First-principles data

According to r²SCAN, Ru₄LaP₄ (P4/mmm) has a bulk modulus B of 137 GPa. At the r²SCAN+rVV10 level, C₉H₂₅NOPbSi₂ (P1̄) shows an average N Bader charge of -2.16 e, an average H Bader charge of 0.01 e, an average Pb Bader charge of 1.26 e, an average Si Bader charge of 3.00 e, an average C Bader charge of -0.46 e and an average O Bader charge of -1.18 e. Experimentally, unstrained Co2B (I4/mcm) has a saturation moment per atom of 0.5222 μB (single crystal, easy-axis spontaneous magnetization from Arrott-Belov plots). At the LDA level, Co₂B (I4/mcm) (biaxially strained by +2.4% in the (001) plane, cell otherwise fixed) shows a total magnetic moment per atom of 0.54 μB/atom. According to r²SCAN+rVV10, Li₃TeSe₃Cl (R3m) has an EFG V_zz (Li) of -0.03 ×10²¹ V/m², a (V_xx − V_yy)/V_zz at the Li site of 0.64, an unsigned quadrupole coupling constant (QCC) of Li of 0.029 MHz, a highest pure quadrupole resonance frequency of lithium of 0.015 MHz, an EFG V_zz (Te) of -36.0 ×10²¹ V/m² and a (V_xx − V_yy)/V_zz at the Te site of 0.00.